## TaW3Cu2 [Cmmm]
optPBE-vdW results
volume per atom: 15.4 Å³ per atom

## orthorhombic ZnSiAsP [I2₁2₁2₁, orthorhombic], missing phosphorus atom, growth conditions most conducive to defect formation
r2SCAN with HSE06 band edges results
formation energy ΔEf with the Fermi level at the center of the bandgap: 2.46 eV

## CaCuO2 [P21/m]
r²SCAN results
convex hull distance ΔE_hull: 99 meV/atom
E_coh per atom: 4.83 eV/atom
volumetric mass density: 4.54 g cm⁻³

## monoclinic K₃Au₃Ga [C2/m, monoclinic], neutral missing potassium atom, under potassium-rich conditions
r²SCAN results
formation enthalpy: 1.13 eV

## cubic Ti₆Tl₂O [Fm-3m, cubic]
r²SCAN results
G_VRH: 55.21 GPa
VRH-averaged elastic modulus E: 145.9 GPa
c11: 170.8 GPa
c12: 119.2 GPa
c44: 91.36 GPa
Voigt-Reuss-Hill Poisson ratio ν_VRH: 0.322

## C16H12Mn3N2O16 [P-1]
r2SCAN+rVV10 results
electron band mass: 4.50 m_0

## amorphous HfScOx (Hf:Sc = 78:22)
r2SCAN+rVV10 results
remark: a learned potential made the glass; this method failed its lab check; its conductivities tend to be low
κAF(100 K): 0.401 W/mK
κAF(150 K): 0.566 W/mK
κAF(200 K): 0.692 W/mK
κAF(250 K): 0.783 W/mK
κAF(400 K): 0.930 W/mK
κAF(500 K): 0.975 W/mK

## monoclinic TaNi₂Pt₆ [C2/m, monoclinic]
r²SCAN results
shear modulus: 91.9 GPa
E: 246 GPa
Poisson's ratio ν: 0.34
volumetric mass density: 18.8 g cm⁻³
bulk modulus under hydrostatic loading: 257 GPa
AU: 0.58

## VW [P21/m]
HSE results
volume per atom: 14.4 Å³ per atom

## Zn5Te4Se [P3m1]
HSE06 + SOC results
Seebeck coefficient S (undoped, DOS scattering, 600 K): -673 μV/K
Seebeck coefficient S (undoped, DOS scattering, 900 K): -562 μV/K

## monoclinic ZrAsO₄ [Cm, monoclinic]
r2SCAN shifted to the HSE06 gap results
n (E ∥ b, λ = 589 nm): 1.85
refractive index approximately perpendicular to (001) at a wavelength of 589 nm: 1.88
589 nm refractive index along an indicatrix axis inclined at 3° to a: 2.01

## NiAl(110) on Li-ended LiAlO2(101) (γ-LiAlO2 structure)
r2SCAN+rVV10 with HSE06 band edges results
Schottky barrier to the conduction band: 2.61 eV

## orpiment (As2S3) [P21/c]
PBE+D3 results
computed band gap: 1.51 eV
experiment: band gap 2.7 eV (monoclinic alpha (orpiment), optical absorption)

## GeF4 [C2/c], +3% biaxial strain in the (010) plane
r2SCAN+D3(BJ) results
electron band mass: 0.73 m_0

## rhombohedral Ca₂AsI [R-3m, rhombohedral], n-type conduction
HSE06 + SOC results
maximum power factor divided by relaxation time at room temperature: 10 ×10¹⁰ W/(m K² s)
maximum power factor divided by relaxation time at 600 K: 28 ×10¹⁰ W/(m K² s)
maximum power factor divided by relaxation time at 900 K: 49 ×10¹⁰ W/(m K² s)

## hexagonal YPtSn [P-62m, hexagonal], (10-10) surface plane, 6.4 Å thick layer
HSE results
computed band gap: 0.00 eV

## BaMg6Zn2 [P4/mmm]
r²SCAN results
remark: metallic, and in good metals electrons carry most of the heat
ratio of bulk modulus to shear modulus: 1.95
longitudinal sound velocity: 4.47 km/s
transverse speed of sound: 2.46 km/s
mean sound velocity vm: 2.75 km/s
Debye characteristic temperature: 282 K
lower limit of lattice thermal conductivity: 0.62 W/mK

## orthorhombic Sr₂TiSiO₆ [Pna2₁, orthorhombic], spin-paired calculation
r²SCAN results
volumetric mass density: 4.28 g cm⁻³
E_coh per atom: 6.28 eV/atom

## cubic Ta₆PtSn [Pm-3, cubic]
r²SCAN results
total spin moment M_spin with spin–orbit coupling (SOC): 0.00 μB per formula unit

## orthorhombic Zr₃CuO [Cmcm, orthorhombic]
r²SCAN results
ρa(300 K): 50 μΩ cm
ρb(300 K): 180 μΩ cm
c-axis resistivity at room temperature: 140 μΩ cm

## monoclinic K₅U₂O₄F₉ [C2/c, monoclinic]
r2SCAN + SOC results
SOC-induced valence-band spin splitting: 0.00 meV
coefficient α of the SOC-induced valence-band spin splitting: 0.00 eV Å
spin splitting ΔCB: 0.00 meV
linear spin-splitting coefficient of the conduction band: 0.00 eV Å

## tetragonal Fe₂CoPt₄Cu [P4mm, tetragonal]
r²SCAN results
unsigned quadrupole coupling constant (QCC) of Cu: 0.918 MHz
frequency of the uppermost Cu NQR line: 0.459 MHz

## orthorhombic MgAl₄ [Immm, orthorhombic]
r²SCAN results
shear modulus: 34.0 GPa
E: 88.5 GPa
Poisson's ratio ν: 0.30
volumetric mass density: 2.57 g cm⁻³
bulk modulus under hydrostatic loading: 73.7 GPa
AU: 0.30

## Sc2O2S [P-3m1]
PET-OMat-S+D3(BJ) (machine-learned potential) results
lowest Γ-point phonon frequency excluding acoustic modes (imaginary reported as negative): 187.2 cm-1
κl,avg (300 K): 15.83 W/mK
κL (⊥ c, 300 K): 17.79 W/mK
κL along the c axis at room temperature: 11.91 W/mK
direction-averaged lattice contribution to the thermal conductivity at room temperature with every element isotopically pure: 15.97 W/mK